Simulation summary

* Cu3Au-type Pt3Sn, under biaxial strain of +2% in the (001) plane: LDA density of states within about 0.2 eV of the Fermi level 0.276 states/eV per atom, mean Fermi velocity 3.357 10⁵ m/s
* Cs2CrF6 in I4/mmm, No. 139: r2SCAN+rVV10 volume 19.1 Å³ per atom [experiment: Cs2CrF6 (Fm-3m): volume = 20.40 Å³/atom (diffraction)]